First-principles data

compound, symmetry, theory, E_f [eV/atom], lab value
CsBr3, R-3m, RPA@r²SCAN, -1.13, "CsBr3 (Pnma): formation enthalpy -432.6 kJ/mol (298.15 K, National Bureau of Standards evaluation of measurements)"